Computed values

- HfRh3B [Pm-3m]: r2SCAN + spin-orbit coupling (remark: The undoped crystal's own electrons and holes change the coefficient by 10 μV/K or more up to 10²⁰ per cm³ at 300 K, up to 10²¹ at 600 K and up to 10²¹ at 900 K, and the second set's often at heavier doping and lower temperature too. Those values, of which some even have their sign reversed, hang on the gap, and on giving electrons and holes the same relaxation time. r2SCAN usually makes a gap too narrow. HSE06 gives these bands a gap of 0.11 eV) σ/τ at zero doping and T = 300 K 2.1 ×10¹⁸ per Ω m s, σ/τ at zero doping and T = 600 K 7.3 ×10¹⁸ per Ω m s, σ/τ at zero doping and T = 900 K 14 ×10¹⁸ per Ω m s
- P3RbZn4 [R-3m]: r2SCAN meta-GGA net spin moment 0.0 μB/atom
- amorphous Ge25Si22Se53 (at.%): r2SCAN+rVV10 (remark: a learned potential made the glass) harmonic lattice specific heat C_V at 100 K 0.229 J g⁻¹ K⁻¹, harmonic lattice specific heat C_V at 150 K 0.282 J g⁻¹ K⁻¹, harmonic lattice specific heat C_V at 200 K 0.313 J g⁻¹ K⁻¹, harmonic lattice specific heat C_V at 250 K 0.332 J g⁻¹ K⁻¹, harmonic lattice specific heat C_V at 300 K 0.344 J g⁻¹ K⁻¹, harmonic lattice specific heat C_V at 400 K 0.357 J g⁻¹ K⁻¹
- CoSe5Y6 [C2/m]: r2SCAN meta-GGA Y 4d partial density of states at the Fermi level per eV per Y atom 0.58, Co 3d partial density of states at the Fermi level per eV per Co atom 0.13, Se 4p partial density of states at the Fermi level per eV per Se atom 0.045
- AuPd8Sb2 [Cm]: r2SCAN meta-GGA number of 4d electrons per palladium atom in filled states 9.4, normalized first moment of the occupied Pd 4d projected density of states about E_F -2.75 eV, number of 5d electrons per gold atom in filled states 9.8, normalized first moment of the occupied Au 5d projected density of states about E_F -3.73 eV, number of 5s electrons per antimony atom in filled states 1.5, normalized first moment of the occupied Sb 5s projected density of states about E_F -10.39 eV
- α-calcium fluoride: r2SCAN, at 300 K with vibrations r2SCAN volume at 300 K including vibrational effects 13.69 Å3/atom [observed: volume = 13.59 Å³/atom (298 K, diffraction)]
- (10-10)-oriented Sn3Y5 surface [P63/mcm], top layer Sn, then Y: r2SCAN meta-GGA work function 4.4 eV
- Cd2FeO6Sb [R3]: HSE06 hybrid DFT highest Fe on-site moment magnitude within atom-centered spheres 4.03 Bohr magnetons, highest O on-site moment magnitude within atom-centered spheres 0.11 Bohr magnetons
- La5SbZn2 [I4/mcm]: r2SCAN meta-GGA ħω_p 2.02 eV, root mean square (RMS) electron velocity on the Fermi surface 2.50 ×10⁵ m/s, resistivity–mean free path product (ρλ) 32.7 ×10⁻¹⁶ Ω m², smallest intraband plasma frequency 1.79 eV, Drude plasma energy (maximum over directions) 2.42 eV, product of bulk resistivity and mean free path (ρ_0λ) along the optimal axis 25.3 ×10⁻¹⁶ Ω m²
- CaMgYZn [F-43m], zinc-site copper, site fraction 1/8: r2SCAN+SOC D(E) averaged from about 0.4 eV below to about 0.4 eV above E_F 0.666 states/eV per atom
- Br6CaMgRb2 [Fm-3m]: r2SCAN+rVV10 zz component of the Rb electric-field-gradient tensor in its principal axis system 0.00 ×10²¹ V/m², zz component of the Ca electric-field-gradient tensor in its principal axis system 0.00 ×10²¹ V/m², zz component of the Mg electric-field-gradient tensor in its principal axis system 0.00 ×10²¹ V/m², zz component of the Br electric-field-gradient tensor in its principal axis system 12.3 ×10²¹ V/m², η_Q(Br) 0.00, modulus of the bromine nuclear quadrupole coupling e²Qq/h 91.9 MHz
- orthorhombic YMO [Pnma]: r2SCAN+U ΔE_f -3.0 eV/atom
- Cl6Cs2NaTb [Fm-3m]: SOGGA calculated largest gap near E_F 2.115 eV, calculated HOMO-LUMO energy gap ΔE_HL 0.342 eV [observed: Cl6Cs2NaTb (Fm-3m): optical gap = 5.08 eV (nanostructure, UV-vis absorption)]
- VW5Mo4 [P4/mmm]: r2SCAN meta-GGA d_NN(V–W) 2.69 angstrom, d_NN(W–Mo) 2.72 angstrom
- O7SeTeZn2 [P21]: r2SCAN meta-GGA stiffness matrix element C11 121 GPa, stiffness matrix element C12 34.8 GPa, stiffness matrix element C13 42.9 GPa, stiffness matrix element C22 68.5 GPa, stiffness matrix element C23 30.2 GPa, stiffness matrix element C33 84.3 GPa
- hexagonal lanthanum(III) oxide, lanthanum-site germanium paired with oxygen-site nitrogen: HSE06 hybrid DFT metastable (4+/3+) transition level above the valence band 1.56 eV, metastable (4+/3+) transition level below the conduction band 3.74 eV, metastable (2+/1+) double donor level above the valence band 2.59 eV, metastable (2+/1+) double donor level below the conduction band 2.71 eV, metastable (1+/0) donor level above the valence band 1.55 eV, metastable (1+/0) donor level below the conduction band 3.75 eV
- GdI6Na3 [C2]: r2SCAN+rVV10 net spin moment 0.7 μB/atom
- InS3Si [C2/m], hydrogen interstitial, growth conditions giving the lowest defect formation energy: r2SCAN+rVV10 with HSE06 band edges (remark: further charges may be stable) formation energy (E_F = E_g/2) 1.24 eV
- Ru2CuAl6 [C2/c]: DFT (PBEsol) D(E) averaged from about 0.4 eV below to about 0.4 eV above E_F 0.473 states/eV per atom
- D022 HfAl3 [I4/mmm], (001) surface, ending in HfAl over 2 Al: r2SCAN meta-GGA work function 4.0 eV
- AlIn5Y6 [Cmmm]: r2SCAN meta-GGA zz component of the Al electric-field-gradient tensor in its principal axis system -0.03 ×10²¹ V/m²
- AlAu2Li [Fm-3m]: DFT (PBEsol) average distance from each atom to its closest neighbor 2.700 angstrom, a 6.234 angstrom, average distance from the Li site to its 8 nearest neighbors 2.700 angstrom
- Al2IrMn2Ni2Pt [P-4m2]: r2SCAN meta-GGA magnetic moment at the Mn site 3.78 Bohr magnetons, magnetic moment at the Ir site 0.45 Bohr magnetons, magnetic moment at the Pt site 0.25 Bohr magnetons
- AgSn2Zr [P4/nmm]: r2SCAN meta-GGA optical dielectric constant (real part, 633 nm) -0.15, dielectric loss factor ε″ at 633 nm wavelength 27
- Cs2Hg5 [C2/m]: r2SCAN meta-GGA worst-axis resistivity scaling figure of merit ρ_0 × λ 49.8 ×10⁻¹⁶ Ω m²
- CoGa3La3Si2 [P-62m]: r2SCAN meta-GGA ħω_p 2.14 eV, root mean square (RMS) electron velocity on the Fermi surface 3.71 ×10⁵ m/s, resistivity–mean free path product (ρλ) 41.8 ×10⁻¹⁶ Ω m², smallest intraband plasma frequency 1.98 eV, Drude plasma energy (maximum over directions) 2.43 eV, product of bulk resistivity and mean free path (ρ_0λ) along the optimal axis 31.7 ×10⁻¹⁶ Ω m²
- Ca2IrZn6 [P-3m1]: r2SCAN+rVV10+SOC ΔE_f -0.3 eV/atom
- Pd2RhSn [P4/mmm]: r2SCAN meta-GGA Pd–Pd nearest-neighbor distance 2.77 angstrom, d_NN(Rh–Sn) 2.77 angstrom
- (011)-oriented C2S surface [Pc]: r2SCAN meta-GGA specific surface energy 0.6 J m⁻²
- Hf3Ir2Au3 [P-62m]: r2SCAN meta-GGA volume-specific absorption cross-section σ_abs/V of a small sphere in H₂O (400–700 nm) 15 μm²/μm³, volume-specific absorption cross-section σ_abs/V of a small sphere in H₂O (700–1350 nm) 5.1 μm²/μm³
- Cl6CsLi2U [C2/c]: r2SCAN+U E above hull 67 meV per atom, mass density 3.10 g cm⁻³
- fluorite-type nickel disilicide, (111) plane strained biaxially by +2.4%: DFT-LDA basal-plane ρλ 11.21 10⁻¹⁶ Ω m², ρ × λ parallel to the c axis 13.56 10⁻¹⁶ Ω m², E_strained − E_unstrained 12.76 meV per atom, average of the two in-plane principal stresses (tension taken as positive) 6.578 GPa